Calculated properties

## yttrium zinc tin nitride (Y2ZnSnN4) in No. 6
HSE12s results
theoretical VBM–CBM gap: 1.2 eV

## ordered Cd0.25Zn0.75O in No. 166, in the MgZn3O4 lattice
DFT-PBEsol results
theoretical VBM–CBM gap: 0.5 eV
experiment: Cd0.25Zn0.75O (alloy, P63mc): band gap = 2.46 eV (film, near-band-edge luminescence)

## praseodymium boride (PrB6) in No. 221
vdW-DF-cx results
remark: 4f levels left out
theoretical VBM–CBM gap: 0.0 eV

## lead zirconium titanium oxide (Pb5Zr3Ti2O15) in No. 160
DFT-r2SCAN results
theoretical VBM–CBM gap: 3.1 eV

## Tl2CeSbS4 in No. 74
r2SCAN+rVV10 results
theoretical VBM–CBM gap: 0.1 eV

## red bronze KMo3O9 in C2/m, on the r2SCAN+U structure
LC-ωPBE results
theoretical VBM–CBM gap: 5.4 eV

## Pd-Au-Sn compound Pd2AuSn in No. 225
LAK results
theoretical VBM–CBM gap: 0.0 eV

## W-Pt-Au compound WPtAu in No. 129, (100)-oriented surface, 9.7 Å thick film
DFT-PBEsol results
theoretical VBM–CBM gap: 0.0 eV

## scandium indium nitride (ScIn2N3) in No. 164, -1.5% (0001) biaxial strain, out-of-plane dimension fixed
MS2 results
theoretical VBM–CBM gap: 1.4 eV

## Cs4HCl2F in No. 10
DFT-HSE06 results
theoretical VBM–CBM gap: 4.5 eV

## barium ruthenium zinc phosphide (BaRuZnP) in No. 129, (100)-oriented surface, 4.0 Å thick film
DFT-PBEsol results
theoretical VBM–CBM gap: 0.0 eV

## calcium platinum aluminum silicide (CaPt2AlSi) in No. 129, (100)-oriented surface, 8.3 Å thick film
HSE12 results
theoretical VBM–CBM gap: 0.0 eV

## ordered Cd0.4Zn0.6Te in No. 119
r2SCAN+SOC results
theoretical VBM–CBM gap: 1.2 eV
experiment: Cd0.4Zn0.6Te (alloy, zinc blende, F-43m): optical gap = 1.7 eV (film, direct; thermally evaporated, annealed at 400 C in Ar, UV-VIS-NIR spectroscopy)

## calcium tungsten sulfide (CaWS4) in No. 88
DD-RSH-CAM results
theoretical VBM–CBM gap: 2.0 eV

## ordered PdTe0.5Se1.5 in No. 12
DFT-HSE06 results
theoretical VBM–CBM gap: 0.0 eV

## Nb4Ru4CN3 in No. 25
DFT-HSE06 results
theoretical VBM–CBM gap: 0.0 eV